[r2SCAN] triclinic Hf₂ZrTiCl₁₆ [P1]: theoretical bandgap energy = 2.86 eV
[HSE06@PBE] rhombohedral NaInSe₂ [R3̄m], under 2 GPa pressure: theoretical bandgap energy = 1.82 eV
[HSE06] RbSbF6 [R-3]: theoretical bandgap energy = 7.76 eV
[r2SCAN] cubic FrBaRhH₆ [F4̄3m]: theoretical bandgap energy = 3.06 eV
[TPSS] fcc Cu, under 4.5 GPa pressure: theoretical bandgap energy = 0.00 eV [lab value: Cu (Fm-3m) at ambient pressure: band gap = 0 eV (a metal, no gap)]
[LDA] B20 CoSi [P2₁3], under 1.5 GPa pressure: theoretical bandgap energy = 0.00 eV
[PBE+D3(BJ)] rhombohedral Sb [R3̄m], ε = +1% along [11̄00], all other strain components zero: theoretical bandgap energy = 0.00 eV [lab value: unstrained Sb (amorphous): band gap = 0.1 eV]
[HSE06] tetragonal Cs₂Po [P4/nmm]: theoretical bandgap energy = 2.00 eV
[G0W0 with spin-orbit coupling] SrMgH4 [Cmc21]: theoretical bandgap energy = 4.91 eV
[WC] ScAl2N3 [P3m1], on the lattice of GaAl2N3: theoretical bandgap energy = 2.83 eV
[r2SCAN] triclinic K₂C₃O₇ [P1]: theoretical bandgap energy = 5.23 eV
[PBE] CaF2-type PtGa₂, (110) in-plane biaxial strain of -2%: theoretical bandgap energy = 0.00 eV [lab value: unstrained PtGa2 (CaF2 type, Fm-3m): band gap = 0 eV (a metal, no gap)]